DFT results

r²SCAN gives PrRu2P2 in I4/mmm a dω/dP of the highest-frequency phonon of 1.1 cm-1/GPa, a mode gamma of the highest-energy phonon of 0.30, a minimum mode Grüneisen parameter for frequencies at or above 50 cm-1 of 0.1 and an incompressibility of 105 GPa.
r²SCAN predicts that Ag2CdGeS4 in Pna21 has a dω/dP of the highest-frequency phonon of 6.7 cm-1/GPa, a mode gamma of the highest-energy phonon of 0.99, a minimum mode Grüneisen parameter for frequencies at or above 50 cm-1 of 0.1 and an incompressibility of 58 GPa.
r²SCAN gives cubic iron germanide a dω/dP of the highest-frequency phonon of 4.9 cm-1/GPa, a mode gamma of the highest-energy phonon of 1.84, a minimum mode Grüneisen parameter for frequencies at or above 50 cm-1 of 1.56 and an incompressibility of 106 GPa. When FeGe (P213) is measured, the bulk modulus is 135 GPa (cubic B20, 230 K, high-pressure synchrotron powder diffraction).
r²SCAN predicts that trigonal Ti6O in P-31c has a dω/dP of the highest-frequency phonon of 5.7 cm-1/GPa, a mode gamma of the highest-energy phonon of 1.57, a minimum mode Grüneisen parameter for frequencies at or above 50 cm-1 of 0.0 and an incompressibility of 141 GPa.
r²SCAN gives monoclinic Pd7Se2 in P21/c a dω/dP of the highest-frequency phonon of 2.7 cm-1/GPa, a mode gamma of the highest-energy phonon of 1.76, a minimum mode Grüneisen parameter for frequencies at or above 50 cm-1 of 1.76 and an incompressibility of 144 GPa.
r2SCAN+rVV10 predicts that orthorhombic Te2SO7 in Pmn21 has a dω/dP of the highest-frequency phonon of 0.6 cm-1/GPa, a mode gamma of the highest-energy phonon of 0.02, a minimum mode Grüneisen parameter for frequencies at or above 50 cm-1 of -0.55 and an incompressibility of 38 GPa.
r²SCAN gives L12 ScIr3 in Pm-3m a dω/dP of the highest-frequency phonon of 2.2 cm-1/GPa, a mode gamma of the highest-energy phonon of 2.22, a minimum mode Grüneisen parameter for frequencies at or above 50 cm-1 of 2.22 and an incompressibility of 264 GPa.
r²SCAN predicts that orthorhombic LaZr2F11 in Ibam has a dω/dP of the highest-frequency phonon of 8.4 cm-1/GPa, a mode gamma of the highest-energy phonon of 1.07, a minimum mode Grüneisen parameter for frequencies at or above 50 cm-1 of -8.5 and an incompressibility of 81 GPa.